First-principles data

| Compound | Symmetry | System | Theory | Remark | Result | experiment |
|---|---|---|---|---|---|---|
| Bi2OS2 (001) surface | P4/nmm | - | r2SCAN+rVV10 | - | surface ionization potential 5.13 eV | - |
| amorphous Ba45Zn32Si23 oxide | - | - | r2SCAN+rVV10 | a learned potential made the glass | electronic dielectric constant 3.28; static dielectric constant ε0 13.7 | - |
| TiGeTe6 | C2/m | - | r2SCAN and r2SCAN+rVV10 | - | maximum polar-mode LO frequency ωLO 292 1/cm | - |
| Rb2Te3 | Pnma | I on Te's site, site 4c at 0.24 0.25 0.78, in the growth that favours it most | r2SCAN+rVV10 with HSE06 band edges | - | energy of formation for net charge +1 with the electron chemical potential at the VBM 0.22 eV; energy of formation for net charge -1 with the electron chemical potential at the VBM 1.68 eV | - |
| RuMo3CN | Imm2 | - | vdW-DF-cx | - | average DOS within approximately ±0.2 eV of the Fermi level 0.519 states/eV per atom | - |
| I-42d ZnSnP2(101) on I-42d CuGaSe2(101), fit 2 | - | - | HSE06 | this method missed its lab check | valence band offset of ZnSnP2 with respect to CuGaSe2 0.12 eV; conduction band offset of ZnSnP2 with respect to CuGaSe2 0.47 eV | - |
| Y3Mg2Ru | Cmmm | (100) surface | r2SCAN | - | surface formation energy 1.04 J/m² | - |
| K3Na2I3Br2 | I4/mmm | - | r2SCAN+rVV10 | - | ab-plane effective electron mass 0.40 mₑ; effective mass of electrons along the crystallographic c axis 0.44 mₑ | - |
| KNdSiS4 | P21 | - | HSE06 | 4f levels left out | calculated minimum direct energy gap 3.67 eV | - |
| La2MnZnAs2O2 | P-4m2 | for T = 600 K | r2SCAN | - | lattice thermal conductivity along the a axis within a single 100 nm grain 3.6 W/m-K; lattice thermal conductivity along the b axis within a single 100 nm grain 3.6 W/m-K; lattice thermal conductivity along the c axis within a single 100 nm grain 1.1 W/m-K | - |
| Y2ZrRh2 | Immm | - | r2SCAN | - | ⟨V_Bader⟩(Y) 16.9 Å3; ⟨V_Bader⟩(Zr) 20.3 Å3; ⟨V_Bader⟩(Rh) 28.4 Å3 | - |
| C4H5GdN2O7S | P21/c | - | r2SCAN+rVV10 | - | Gd atomic magnetic moment μ(Gd) 6.88 μ_B | - |
| tetragonal Si3Ge(112) [diamond structure (110)]/tetragonal AlInP2(100) [zincblende (110)] heterojunction, coincidence cell 2 | - | - | HSE06 | not checked against measurements | valence band offset of Si3Ge with respect to AlInP2 0.74 eV; conduction band offset of Si3Ge with respect to AlInP2 -0.61 eV | - |
| Ga2AlAs3 | I-4m2 | +2.4% biaxial strain in the (001) plane | r2SCAN | - | cell length a 4.109 Å; unit-cell edge length c 16.62 Å; ρ_calc 4.630 g/cm³; mean nearest-neighbour (NN) spacing 2.476 Å; shortest Al–neighbor distance in the first coordination shell 2.473 Å; d_max from Al to its first coordination shell 2.473 Å | - |
| Hf5ZrV2N8 | P4mm | - | PBEsol | - | cell length a 3.137 Å; unit-cell edge length c 17.66 Å | - |
| Sr2FeCrAsO3 | P4/nmm | for T = 300 K | r2SCAN | - | lattice thermal conductivity along the a axis within a single 100 nm grain 4.8 W/m-K; lattice thermal conductivity along the b axis within a single 100 nm grain 4.8 W/m-K; lattice thermal conductivity along the c axis within a single 100 nm grain 1.6 W/m-K | - |
| C16H18ClNO3 | P-1 | - | r2SCAN+rVV10 | - | electron effective mass m* 7.20 mₑ | - |
| GeSb2PTeI3 | R3m | - | rev-vdW-DF2 | - | volume 32.2 Å³ per atom | - |
| Ti2S2SeTe | Pm | - | PBEsol+DMFT | - | largest long-lived d-shell local moment in the paramagnetic state 0.126 μ_B; instantaneous d-shell moment (maximum over sites) 1.513 μ_B; mass enhancement factor 1.137 | - |
| PbTiOF4 | Pbcm | - | r2SCAN+rVV10 | - | ⟨V_Bader⟩(Pb) 20.4 Å3; ⟨V_Bader⟩(Ti) 6.6 Å3; ⟨V_Bader⟩(O) 13.3 Å3; ⟨V_Bader⟩(F) 12.8 Å3 | - |
| Sr3Ta2VO9 | P-3m1 | - | r2SCAN+U | - | K0 160 GPa | - |
| KYGeS4 | P21 | hole-type charge carriers | HSE06 + SOC | - | Seebeck coefficient at 600 K and a carrier concentration of 1e+18 cm⁻³ 648 μV/K; Seebeck coefficient at 600 K and a carrier concentration of 1e+19 cm⁻³ 450 μV/K; Seebeck coefficient at 600 K and a carrier concentration of 1e+20 cm⁻³ 255 μV/K; Seebeck coefficient at 600 K and a carrier concentration of 1e+21 cm⁻³ 89 μV/K | - |
| SrVF5 | P21/c | - | r2SCAN+U | - | elastic stiffness C44 22.7 GPa; elastic stiffness C55 23.1 GPa; elastic stiffness C66 27.7 GPa; elastic stiffness C15 4.4 GPa; elastic stiffness C25 -1.7 GPa; elastic stiffness C35 0.8 GPa | - |
| HfZrTaSe6 | P3m1 | Cl_Se (site 2 of 6), substitution level 1/24 | r2SCAN+D3(BJ) | - | average DOS within approximately ±0.4 eV of the Fermi level 0.337 states/eV per atom | - |
| Ti2O(PO4)2 | P-1 | Ta_Ti, most favourable growth environment for this defect, position 2i, (x, y, z) = (0.28, 0.77, 0.15) | r2SCAN with HSE06 band edges | further charges may be stable | energy of formation for net charge +1 with the electron chemical potential at the VBM -3.21 eV | - |
| Nb5C2N3 | P-6m2 | - | PBEsol | - | K0 315 GPa | - |
| CrMnCuAu | I-4m2 | - | r2SCAN | - | Cr atomic magnetic moment μ(Cr) -3.53 μ_B; Mn atomic magnetic moment μ(Mn) 3.94 μ_B | - |
| CdAlAsSe | R3m | As_Se | r2SCAN+rVV10 with HSE06 band edges | further charges may be stable | (0/-) CTL above the VBM 0.70 eV; (0/-) CTL below the CBM 1.30 eV | - |
| palladium thiophosphate (Pd3P2S8) | P-3m1 | cell and ions relaxed in r2SCAN+rVV10 | B3LYP | - | calculated band-gap energy 2.95 eV | band gap = 2.12 eV |
| MgP2 | P43212 | Ge_P, Wyckoff position 8b at (0.2, 0.72, 0.44), most favourable chemical potential limit for the defect | r2SCAN with HSE06 band edges | - | energy of formation for net charge +1 with the electron chemical potential at the VBM 0.89 eV; energy of formation for net charge 0 with the electron chemical potential at the VBM 1.32 eV; energy of formation for net charge -1 with the electron chemical potential at the VBM 2.50 eV | - |
| Mg2NiPdAs2 | Ibam | - | r2SCAN | - | principal component of the electric field gradient at the magnesium site -1.07 ×10²¹ V/m²; EFG asymmetry parameter η at the Mg site 0.05; Mg quadrupolar coupling magnitude 5.14 MHz; highest nuclear quadrupole resonance frequency of magnesium 1.54 MHz; principal component of the electric field gradient at the nickel site -3.33 ×10²¹ V/m²; EFG asymmetry parameter η at the Ni site 0.86 | - |
| Cu2MgTe3 | P21/m | - | r2SCAN+rVV10 | - | N(EF) with SOC 0.27 per eV per atom | - |